PBEsol predicts that ordered Ga0.5Al0.5BN2 (Amm2, #38) ((001) biaxial strain, ε = -1.5%) (remark: without LO-TO splitting) has a highest zone-center phonon frequency of 959 cm⁻¹. r2SCAN gives Ge2N2O (Cmc21, #36) (ε_[010] = +1%, uniaxial) (remark: without LO-TO splitting) a highest zone-center phonon frequency of 914 cm⁻¹. PBEsol predicts that Mo5TaW2 (I4/mmm, #139) (remark: without LO-TO splitting) has a highest zone-center phonon frequency of 271 cm⁻¹. r2SCAN+D3(BJ) predicts that NbS2Se2W (P-6m2, #187) (remark: without LO-TO splitting) has a highest zone-center phonon frequency of 417 cm⁻¹. PBEsol predicts that AuCdY4 (P4/mmm, #123) (remark: without LO-TO splitting) has a highest zone-center phonon frequency of 150 cm⁻¹. Experiment gives unstrained BiO4V (I41/amd) a highest zone-centre phonon of 858 cm⁻¹ (Raman). vdW-DF-cx gives tetragonal zircon BiO4V ((001) biaxial strain, ε = +0.75%) (remark: without LO-TO splitting) a highest zone-center phonon frequency of 852 cm⁻¹. MEAM (force field) gives Co2Mn3 (C2/c, #15) (remark: without LO-TO splitting) a highest zone-center phonon frequency of 253 cm⁻¹. r2SCAN+rVV10 predicts that C10H10MnN8O6 (P-1, #2) (remark: without LO-TO splitting) has a highest zone-center phonon frequency of 3430 cm⁻¹. rVV10 predicts that Cl4Zr (I-42m, #121) (4 GPa) (remark: without LO-TO splitting) has a highest zone-center phonon frequency of 411 cm⁻¹. PBEsol predicts that KSbSr (F-43m, #216) (remark: without LO-TO splitting) has a highest zone-center phonon frequency of 131 cm⁻¹. PBEsol gives AsGa6P2Sb3 (P3m1, #156) (ε_[0001] = +1.2%, uniaxial) (remark: without LO-TO splitting) a highest zone-center phonon frequency of 344 cm⁻¹. PBEsol predicts that Cu3IrMg6Rh2 (C2/m, #12) (3 GPa) (remark: without LO-TO splitting) has a highest zone-center phonon frequency of 352 cm⁻¹.